- Rb4Nb11O30 (R-3m, hexagonal axes, 135 atoms per cell, diffraction): volume of the unit cell (experimental) 2130 Å³
- LuInPd2 (Fm-3m, 16 atoms per cell, powder X-ray diffraction): volume of the unit cell (experimental) 292 Å³
- EuCrO3 (Pnma, Z = 4, powder, X-ray diffraction): volume of the unit cell (experimental) 224 Å³
- SiO2 (β-quartz, P6222, Z = 3): volume of the unit cell (experimental) 118 Å³
- PrN (rocksalt, Fm-3m, Z = 4): volume of the unit cell (experimental) 138 Å³
- LuMgCu4 (F-43m, 24 atoms per cell, powder XRD): volume of the unit cell (experimental) 362 Å³
- Pr2O3 (trigonal, P-3m1, 5 atoms per cell): volume of the unit cell (experimental) 77 Å³
- PrCo9Si4 (tetragonal derivative of NaZn13 type, I4/mcm, Z = 4, x-ray diffraction): volume of the unit cell (experimental) 698 Å³
- ScAuSn (F-43m, 12 atoms per cell, X-ray diffraction): volume of the unit cell (experimental) 264 Å³
- ThRu4P12 (filled skutterudite, Im-3, 34 atoms per cell): volume of the unit cell (experimental) 521 Å³
- Y(HO)3 (P63/m, 14 atoms per cell): volume of the unit cell (experimental) 120 Å³
- Hf2Al (CuAl2 type, I4/mcm, 12 atoms per cell): volume of the unit cell (experimental) 248 Å³